Simulation summary

## zircon-type LuVO4
hybrid DFT (HSE06) results
remark: without LO-TO splitting
highest optical phonon frequency at Γ: 946 1/cm
experiment: highest zone-centre phonon 900 cm⁻¹ (single crystal, polarized micro-Raman spectroscopy)

## tetragonal Ba5Ga in P4/mmm, #123
PET-OMat-S (machine-learned potential) results
remark: without LO-TO splitting
highest optical phonon frequency at Γ: 93 1/cm

## Pt3Al in Pm-3m
hybrid DFT (HSE06) results
remark: without LO-TO splitting
highest optical phonon frequency at Γ: 217 1/cm

## monoclinic Mg3MoO6 in C2/m, #12
PET-OMAD-S (machine-learned potential) results
remark: without LO-TO splitting
highest optical phonon frequency at Γ: 792 1/cm

## triclinic IrP2O7 in P-1, #2
DFT (r2SCAN) results
remark: without LO-TO splitting
highest optical phonon frequency at Γ: 1192 1/cm

## tetragonal FePd2Cu in P4/mmm, #123
DFT-PBEsol results
remark: without LO-TO splitting
highest optical phonon frequency at Γ: 256 1/cm

## tetragonal Pd2HgCu3 in P4/mmm, #123
DFT (r2SCAN) results
remark: without LO-TO splitting
highest optical phonon frequency at Γ: 205 1/cm

## tetragonal Ag2SiP2 in I-42d, #122
DFT (r2SCAN) results
remark: without LO-TO splitting
highest optical phonon frequency at Γ: 509 1/cm

## cubic Nb6MnAl in Pm-3, #200
PET-OMat-S (machine-learned potential) results
remark: without LO-TO splitting
highest optical phonon frequency at Γ: 305 1/cm

## MgZn2O3 in Cc
DFT (r2SCAN) results
remark: without LO-TO splitting
highest optical phonon frequency at Γ: 557 1/cm

## tetragonal Ge2Sn2STe3 in P4mm, #99
PET-OMat-S (machine-learned potential) results
remark: without LO-TO splitting
highest optical phonon frequency at Γ: 211 1/cm

## orthorhombic Y2RuPtZn in Imm2, #44
DFT-PBEsol results
remark: without LO-TO splitting
highest optical phonon frequency at Γ: 231 1/cm

## Hf2AgCu in P4mm
DFT (r2SCAN) results
remark: without LO-TO splitting
highest optical phonon frequency at Γ: 172 1/cm

## monoclinic Pb6S5 in C2/m, #12, biaxially strained by -1% in the (001) plane
PET-OMAD-S (machine-learned potential) results
remark: without LO-TO splitting
highest optical phonon frequency at Γ: 229 1/cm

## NiAg5In4 in C2/m
DFT-PBEsol results
remark: without LO-TO splitting
highest optical phonon frequency at Γ: 218 1/cm

## orthorhombic MoCo2 in Immm, #71
DFT-PBEsol results
remark: without LO-TO splitting
highest optical phonon frequency at Γ: 244 1/cm

## 1T-NbTe2 in P-3m1, #164
HSE06+D3(BJ) results
remark: without LO-TO splitting
highest optical phonon frequency at Γ: 283 1/cm
experiment: NbTe2 (monoclinic distorted 1T, C2/m): highest zone-centre phonon 254.1 cm⁻¹ (Raman spectroscopy)

## monoclinic BaSrPb2Te4 in P2/m, #10
SOGGA results
remark: without LO-TO splitting
highest optical phonon frequency at Γ: 123 1/cm

## monoclinic Al4N3P in Pm, #6, biaxially strained by +1.5% in the (001) plane
PET-OMAD-S (machine-learned potential) results
remark: without LO-TO splitting
highest optical phonon frequency at Γ: 699 1/cm

## tetragonal Pb2CaAsBr2Cl in P4/mmm, #123, at the lattice parameters of Pb2CaSbBr2Cl
DFT-PBEsol results
remark: without LO-TO splitting
highest optical phonon frequency at Γ: 132 1/cm

## LiCd2GaS4 in I-42m, +3% biaxial strain in the (001) plane
PET-OMat-S (machine-learned potential) results
remark: without LO-TO splitting
highest optical phonon frequency at Γ: 317 1/cm

## tetragonal PbVNO2 in P4/mmm, #123
CHGNet 0.3.0 (machine-learned potential) results
remark: without LO-TO splitting
highest optical phonon frequency at Γ: 438 1/cm

## Cd2Zn2Te3Se in C2
r²SCAN+rVV10 results
remark: without LO-TO splitting
highest optical phonon frequency at Γ: 203 1/cm

## tetragonal NaAcS2 in I4_1/amd, #141
r²SCAN+rVV10 results
remark: without LO-TO splitting
highest optical phonon frequency at Γ: 234 1/cm

## CrB-type TaB, under uniaxial strain of +1.5% in the [001] direction, other dimensions fixed
DFT-PBEsol results
remark: without LO-TO splitting
highest optical phonon frequency at Γ: 581 1/cm

## tetragonal YPd2Ge2 in I4/mmm, #139, -0.5% uniaxial strain parallel to [100]
hybrid DFT (HSE06) results
remark: without LO-TO splitting
highest optical phonon frequency at Γ: 263 1/cm

## tetragonal Ti3Mo2Ru5 in P4/mmm, #123
MACE-MPA-0 (machine-learned potential) results
remark: without LO-TO splitting
highest optical phonon frequency at Γ: 331 1/cm

## tetragonal Cu2MnGeS4 in I-42m, #121
DFT (r2SCAN) results
remark: without LO-TO splitting
highest optical phonon frequency at Γ: 368 1/cm
experiment: Cu2MnGeS4 (Pmn21): highest zone-centre phonon 408 cm⁻¹ (Raman)

## SrGeAs2O8 in C2/m
MACE-MPA-0 (machine-learned potential) results
remark: without LO-TO splitting
highest optical phonon frequency at Γ: 886 1/cm

## rhombohedral RuCo3 in R-3m, #166
DFT-PBEsol results
remark: without LO-TO splitting
highest optical phonon frequency at Γ: 266 1/cm

## zinc-blende MgSe, biaxially strained by -2.25% in the (110) plane
DFT (r2SCAN) results
remark: without LO-TO splitting
highest optical phonon frequency at Γ: 284 1/cm

## trigonal NiCuSb2 in P-3m1, #164, under biaxial strain of +2% in the (11-20) plane, other dimensions fixed
hybrid DFT (HSE06) results
remark: without LO-TO splitting
highest optical phonon frequency at Γ: 201 1/cm